DFT results

compound  symmetry  case  theory  remark  result  experimental value
MnWO4  P2/c  -  r2SCAN+rVV10  in its own antiferromagnetic order  total magnetic moment per atom 0.00 Bohr magnetons per atom  -
In2N  I4_1/amd, No. 141  at the lattice parameters of Sc2N  r2SCAN meta-GGA  -  DOS within ~0.2 eV of EF 0.417 states/eV per atom  -
Rb2ZnP2Se6  P-1  -  r2SCAN and r2SCAN+rVV10  -  εs 7.5  -
Ag2S3Si  P2_1/c, No. 14  -  r2SCAN meta-GGA  -  E_hull 3 meV per atom; cohesive energy Ec 3.68 eV/atom; crystallographic density Dx 4.38 g/cm3  density = 4.3988 g/cm³ (monoclinic, calculated from X-ray cell)
Pd5Pt5Ru2  Pmmm, No. 47  (1,1) superlattice  DFT (PBEsol)  -  cell volume per atom 14.5 Å3/atom  -
RbInGeCl6  P-1  -  r2SCAN meta-GGA  -  ΔHf -1.44 eV/atom  -
BiCa2O4  Pbam, No. 55  -  r2SCAN meta-GGA  -  bulk modulus K 112 GPa  -
Cd4HgZnSe6  P3m1  -  HSE06 hybrid DFT  -  lowest zone-centre optic mode frequency (negative when imaginary) 20.74 1/cm  -
amorphous Ge33.33O66.67  -  substitutional phosphorus impurity at the oxygen site (P_O)  HSE06 hybrid DFT  this method missed its lab check; a learned potential made the glass  standard deviation of the site distribution of vertical levels for the 0 to +1 transition, referenced to the valence band top 0.46 eV; standard deviation of the site distribution of vertical levels for the -1 to 0 transition, referenced to the valence band top 0.77 eV  -
F7MoTl3  Cm, No. 8  -  HSE06 hybrid DFT  -  theoretical smallest direct band-gap energy Eg,dir 3.11 eV  -
Cr3Mn3O8  C2/m, No. 12  -  r2SCAN+U  -  valence band edge splitting ΔEv between spin channels 0.33 eV; spin splitting between the conduction band edges 1.31 eV  -
FeGaIr2PdTi2Zn  I2_12_12_1, No. 24  -  DFT (PBEsol)  -  ΔHf -0.64 eV/atom  -
Cs3La2CeTe6  C2/m  -  r2SCAN+rVV10  -  CBM effective mass 18.00 m_e  -
IOPa  R-3m, No. 166  -  r2SCAN+rVV10  -  I quadrupolar coupling constant CQ (absolute value) 164 MHz; highest I NQR frequency 49.3 MHz  -
Be2SnGeP4  I-4  Ge vacancy, in the growth that favours it most  r2SCAN with HSE06 band edges  further charges may be stable  formation energy (charge +2, Fermi level at VBM) 1.69 eV; formation energy (charge +1, Fermi level at VBM) 1.59 eV; formation energy (charge 0, Fermi level at VBM) 1.84 eV; formation energy (charge -3, Fermi level at VBM) 7.60 eV  -
C3GeSi4  Pmm2, No. 25  under an applied pressure of 6 GPa  SevenNet-0 (machine-learned potential)  -  lowest zone-centre optic mode frequency (negative when imaginary) 108.2 1/cm  -
CaGeLaZn  F-43m, No. 216  -  r2SCAN meta-GGA  -  G-modulus 29.8 GPa; Young's modulus E 75.1 GPa; Poisson's ratio (μ) 0.26; crystallographic density Dx 5.24 g/cm3; bulk modulus (K) 52.1 GPa; elastic anisotropy index Aᵁ 0.47  -
AlTi2O5  Cmcm  -  DFT (HSE06)  -  bandgap of the HSE06 calculation used as input to G0W0 0.50 eV  -
BaLiSb  P6_3/mmc, No. 194  (0001) facet, outermost layer half a layer of Ba, subsurface LiSb, from the bulk band edges  r2SCAN+rVV10  The ionisation energy lies outside the usual range, so it may be wrong  surface EA 0.63 eV  -
hexagonal GaN(10-10) grown on hexagonal LiO(0001)  -  -  r2SCAN+rVV10  -  ideal work of separation (W_sep) 1.45 J m-2; smallest cross-interface atomic separation 1.86 Å; interface dipole 3.05 eV  -
TeO2  Pmc21  -  r2SCAN+rVV10 and r2SCAN  -  orientationally averaged clamped-ion permittivity 4.78  TeO2 (alpha, tetragonal paratellurite, P41212): electronic permittivity = 5.38 (single crystal, along c, 300 K, FT-IR reflectance)
AsCoNi  P4/nmm, No. 129  -  r2SCAN meta-GGA  -  Ni quadrupolar coupling constant CQ (absolute value) 7.64 MHz; highest Ni NQR frequency 4.16 MHz; principal component of the electric field gradient at the arsenic site -5.69 ×10²¹ V/m²; EFG asymmetry parameter η at the As site 0.22; As quadrupolar coupling constant CQ (absolute value) 42.8 MHz; highest As NQR frequency 21.6 MHz  -
C14H8Br2  P2_1, No. 4  -  r2SCAN+rVV10  -  shortest C–H bond length 1.08 Å; NN C–C separation 1.36 Å; shortest C–Br bond length 1.90 Å  -
CrMg30O32V  P4/mmm, No. 123  -  r2SCAN+U  -  cell volume per atom 9.4 Å3/atom  -
RuW3  Pm-3n, No. 223  -  r2SCAN meta-GGA  -  interband ε2 at 0.5 eV 215; interband ε2 at 0.75 eV 102; interband ε2 at 1 eV 57; interband ε2 at 1.25 eV 37; interband ε2 at 1.5 eV 33; interband ε2 at 2 eV 33  -
C3Ga2Zr5  R-3m, No. 166  -  r2SCAN meta-GGA  -  crystal elongation from the Wulff construction 1.14; Wulff shape flatness 1; fraction of the Wulff shape covered by the predominant {hkl} family 44 %; mean surface energy of the equilibrium morphology 1.931 J m-2; E_f of a 5 nm nanoparticle -0.627 eV/atom; sphericity of the equilibrium crystal shape 0.92  -
La4Ge2N  P21/m  -  r2SCAN meta-GGA  -  ΔHf -1.04 eV/atom  -
Ag2Cl8IrSr  P2/m, No. 10  -  r2SCAN+rVV10  -  magnitude of the spin contribution to the iridium magnetic moment in the presence of SOC 0.20 μB  -
ClGa4La3  I4/mcm, No. 140  substitutional selenium impurity at the chlorine site (Se_Cl), substituted fraction x = 1/4  r2SCAN meta-GGA  -  lattice parameter a 8.211 Å; lattice parameter c 11.48 Å; average bond length at the dopant site (6 nearest neighbors) 2.997 Å; volume change per atom 0.808 %  -
C10H12N4O5Se  P1  -  HISS  doubtful  CBM effective mass 4.42 m_e  -
PdF4  Fdd2  holes  r2SCAN + spin-orbit coupling  The undoped crystal's own electrons and holes change the coefficient by 10 μV/K or more up to 10¹⁹ per cm³ at 900 K, and the second set's often at heavier doping and lower temperature too. Those values hang on the gap, and on giving electrons and holes the same relaxation time. r2SCAN usually makes a gap too narrow. HSE06 gives these bands a gap of 2.97 eV; The holes are so heavy that they may hop rather than move in bands, which the calculation assumes  S (900 K, doping 1e+18 cm⁻³) 183 μV K⁻¹; S (900 K, doping 1e+19 cm⁻³) 653 μV K⁻¹; S (900 K, doping 1e+20 cm⁻³) 483 μV K⁻¹; S (900 K, doping 1e+21 cm⁻³) 285 μV K⁻¹  -
GeSi2Sn3  Cm, No. 8  (010) facet, H-passivated thin film, t = 4.2 Å  r2SCAN meta-GGA  -  theoretical band gap 2.04 eV  -